With SevenNet-0+D3(BJ) (machine-learned potential), we obtain for In4Se3S [Pm] a bulk elastic modulus of 34 GPa.
Calculations on C12H20N10O6Zn [P-1] with r²SCAN+rVV10 yield a bulk elastic modulus of 24 GPa.
Calculations on BaB2S3O13 [Pnma] with r²SCAN yield a bulk elastic modulus of 36 GPa.
Calculations on Mn2CoGaN [C2/m] with r²SCAN yield a bulk elastic modulus of 136 GPa.
With r²SCAN+rVV10, we obtain for C15H24Cl2FeN24O8 [R3] a bulk elastic modulus of 15 GPa.
With r²SCAN, we obtain for AlZnIr2Mn2Ti2 [P-4m2] a bulk elastic modulus of 165 GPa.
With r²SCAN+rVV10, we obtain for W2TeSeS2 [P3m1] a bulk elastic modulus of 55 GPa.
With r²SCAN, we obtain for Ti4MoC5 [R-3m] a bulk elastic modulus of 282 GPa.
When Y2O3 (Ia-3) is measured, the bulk modulus is 149.5 GPa (single crystal, Brillouin scattering). Calculations on Gd2S3-type yttria with r²SCAN yield a bulk elastic modulus of 156 GPa.
Calculations on Al3Au2Ca [C2/m] with r²SCAN yield a bulk elastic modulus of 93 GPa.
With r²SCAN, we obtain for Na2MgGeTe4 [I-42m] a bulk elastic modulus of 22 GPa.
Calculations on Nb8Cu [I4/mmm] with PBEsol yield a bulk elastic modulus of 182 GPa.